Computed values

DFT (r2SCAN) predicts that Zr2N2S (P-3m1) has a lowest optical phonon frequency at Γ (imaginary shown as negative) of 163.4 cm^-1, an orientation-averaged linear thermal expansion coefficient αL(300 K) of 6.832 ppm/K, an α⊥c(300 K) of 5.627 ppm/K, a linear thermal expansion coefficient parallel to the c axis at 300 K of 9.241 ppm/K, an average Grüneisen parameter at 300 K of 1.556 and an isobaric heat capacity Cp at T = 300 K of 98.20 J/(mol K).
DFT-PBEsol gives trititanium tetranitride (Ti3N4) (C2/m) a lowest optical phonon frequency at Γ (imaginary shown as negative) of 141.8 cm^-1, an orientation-averaged linear thermal expansion coefficient αL(300 K) of 9.139 ppm/K, an average Grüneisen parameter at 300 K of 2.152, an isobaric heat capacity Cp at T = 300 K of 127.54 J/(mol K) and a third-law entropy at 298.15 K of 106.12 J/(mol K).
DFT (r2SCAN) predicts that TiPtSi (F-43m) has a lowest optical phonon frequency at Γ (imaginary shown as negative) of 256.8 cm^-1, an orientation-averaged linear thermal expansion coefficient αL(300 K) of 6.279 ppm/K, an average Grüneisen parameter at 300 K of 1.557, an isobaric heat capacity Cp at T = 300 K of 67.08 J/(mol K) and a third-law entropy at 298.15 K of 77.88 J/(mol K).
PET-OMAD-S (machine-learned potential) predicts that ordered Sn0.25Si0.75 (Cmcm) has a lowest optical phonon frequency at Γ (imaginary shown as negative) of 49.02 cm^-1, an orientation-averaged linear thermal expansion coefficient αL(300 K) of 3.440 ppm/K, an average Grüneisen parameter at 300 K of 0.478, an isobaric heat capacity Cp at T = 300 K of 21.40 J/(mol K) and a third-law entropy at 298.15 K of 26.52 J/(mol K).
DFT-PBEsol predicts that ordered AlAs0.25Sb0.75 (P3m1) has a lowest optical phonon frequency at Γ (imaginary shown as negative) of 39.57 cm^-1, an orientation-averaged linear thermal expansion coefficient αL(300 K) of 3.390 ppm/K, an α⊥c(300 K) of 3.593 ppm/K, a linear thermal expansion coefficient parallel to the c axis at 300 K of 2.983 ppm/K, an average Grüneisen parameter at 300 K of 0.424 and an isobaric heat capacity Cp at T = 300 K of 45.38 J/(mol K).
PET-OMAD-S (machine-learned potential) gives TiGeO4 (Cmmm) a lowest optical phonon frequency at Γ (imaginary shown as negative) of 117.8 cm^-1, an orientation-averaged linear thermal expansion coefficient αL(300 K) of 6.404 ppm/K, an average Grüneisen parameter at 300 K of 1.357, an isobaric heat capacity Cp at T = 300 K of 110.10 J/(mol K) and a third-law entropy at 298.15 K of 94.68 J/(mol K).
DFT-PBEsol predicts that SrCaAuAs (F-43m) has a lowest optical phonon frequency at Γ (imaginary shown as negative) of 64.77 cm^-1, an orientation-averaged linear thermal expansion coefficient αL(300 K) of 17.94 ppm/K, an average Grüneisen parameter at 300 K of 1.726, an isobaric heat capacity Cp at T = 300 K of 100.00 J/(mol K) and a third-law entropy at 298.15 K of 181.24 J/(mol K).
DFT-PBEsol predicts that VWMoRu (F-43m) has a lowest optical phonon frequency at Γ (imaginary shown as negative) of 136.0 cm^-1, an orientation-averaged linear thermal expansion coefficient αL(300 K) of 6.353 ppm/K, an average Grüneisen parameter at 300 K of 1.970, an isobaric heat capacity Cp at T = 300 K of 97.32 J/(mol K) and a third-law entropy at 298.15 K of 127.12 J/(mol K).
DFT-PBEsol gives ordered In0.5Al0.5Se (R3m) a lowest optical phonon frequency at Γ (imaginary shown as negative) of 43.49 cm^-1, an isobaric heat capacity Cp at T = 300 K of 49.22 J/(mol K) and a third-law entropy at 298.15 K of 81.82 J/(mol K).
DFT (r2SCAN) predicts that K2YRuO6 (Fm-3m) has a lowest optical phonon frequency at Γ (imaginary shown as negative) of 106.6 cm^-1, an orientation-averaged linear thermal expansion coefficient αL(300 K) of 6.080 ppm/K, an average Grüneisen parameter at 300 K of 0.975, an isobaric heat capacity Cp at T = 300 K of 206.2 J/(mol K) and a third-law entropy at 298.15 K of 227.4 J/(mol K).
DFT-PBEsol predicts that CuAu-ordered copper indium disulfide (CuInS2) (P-4m2) has a lowest optical phonon frequency at Γ (imaginary shown as negative) of 65.30 cm^-1, an orientation-averaged linear thermal expansion coefficient αL(300 K) of 6.942 ppm/K, an average Grüneisen parameter at 300 K of 0.872, an isobaric heat capacity Cp at T = 300 K of 91.92 J/(mol K) and a third-law entropy at 298.15 K of 132.32 J/(mol K).
DFT (r2SCAN) predicts that Ti2Sn (P6_3/mmc) has a lowest optical phonon frequency at Γ (imaginary shown as negative) of 77.55 cm^-1, an orientation-averaged linear thermal expansion coefficient αL(300 K) of 10.36 ppm/K, an α⊥c(300 K) of 8.649 ppm/K, a linear thermal expansion coefficient parallel to the c axis at 300 K of 13.77 ppm/K, an average Grüneisen parameter at 300 K of 1.768 and an isobaric heat capacity Cp at T = 300 K of 72.21 J/(mol K).
PET-OMAD-S (machine-learned potential) gives scandium orthovanadate (ScVO4) (Cmcm) a lowest optical phonon frequency at Γ (imaginary shown as negative) of 128.9 cm^-1, an orientation-averaged linear thermal expansion coefficient αL(300 K) of 5.966 ppm/K, an average Grüneisen parameter at 300 K of 0.598, an isobaric heat capacity Cp at T = 300 K of 110.70 J/(mol K) and a third-law entropy at 298.15 K of 108.54 J/(mol K). As measured, ScVO4 (zircon, I41/amd) has a linear thermal expansion coefficient of 4.05 10⁻⁶/K (along a, 293 to 1473 K, high-temperature XRD).
DFT (r2SCAN) predicts that magnesium sulphate (MgSO4) (Cmcm) (at 2.5 GPa) has a lowest optical phonon frequency at Γ (imaginary shown as negative) of 162.2 cm^-1, an orientation-averaged linear thermal expansion coefficient αL(300 K) of 10.05 ppm/K, an average Grüneisen parameter at 300 K of 1.065, an isobaric heat capacity Cp at T = 300 K of 94.02 J/(mol K) and a third-law entropy at 298.15 K of 82.26 J/(mol K). Measurements on MgSO4 (Cmcm) at ambient pressure find a linear thermal expansion coefficient of 12.5 10⁻⁶/K (300 K, neutron powder diffraction). Measurements on MgSO4 (orthorhombic) at ambient pressure find a standard entropy of 91.6 J/(mol K) (298 K). Measurements on MgSO4 (phase not stated) at ambient pressure find a heat capacity of 96.2 J/(mol K) (298 K).
DFT-PBEsol predicts that BSi2Bi (I-42d) has a lowest optical phonon frequency at Γ (imaginary shown as negative) of 76.50 cm^-1, an orientation-averaged linear thermal expansion coefficient αL(300 K) of 3.836 ppm/K, an average Grüneisen parameter at 300 K of 0.583, an isobaric heat capacity Cp at T = 300 K of 80.72 J/(mol K) and a third-law entropy at 298.15 K of 98.72 J/(mol K).
PET-OMAD-S (machine-learned potential) predicts that BaCa3Pd (Pm-3m) has a lowest optical phonon frequency at Γ (imaginary shown as negative) of 44.07 cm^-1, an orientation-averaged linear thermal expansion coefficient αL(300 K) of 15.15 ppm/K, an average Grüneisen parameter at 300 K of 1.066, an isobaric heat capacity Cp at T = 300 K of 123.15 J/(mol K) and a third-law entropy at 298.15 K of 226.95 J/(mol K).